Values from experiment

Experiment gives NaSb (P21/c, Z = 8, diffraction) a unit cell volume of 476.8 Å³.
Experiment gives Sc2MnB2Rh5 (P4/mbm, 20 atoms per cell) a unit cell volume of 268.6 Å³.